With r2SCAN+rVV10, we obtain for Cl6 Hg2 In2 Zr1 [C2/m] an energy of formation of -1.32 eV/atom.
Calculations on Mg1 Zn2 Zr3 [P4/mmm] with DFT (r2SCAN) yield a permittivity at 633 nm (ε1) of 3.2 and a permittivity at 633 nm (ε2) of 29.
Experiment gives AlGaO3 (alloy, R-3c) a band gap of 6.45 eV (film, XPS energy-loss onset). Calculations on AlGaO3 [C2/c] (+1.6% biaxial strain in the (001) plane, other dimensions held) with SOGGA yield a calculated smallest direct gap of 2.853 eV.
With r2SCAN + SOC, we obtain for holes in As1 F1 O4 Ti1 [C2/c] a Seebeck coefficient at 900 K (doping 1e+18 per cm³) of 824 μV/K, a Seebeck coefficient at 900 K (doping 1e+19 per cm³) of 626 μV/K, a Seebeck coefficient at 900 K (doping 1e+20 per cm³) of 428 μV/K and a Seebeck coefficient at 900 K (doping 1e+21 per cm³) of 240 μV/K.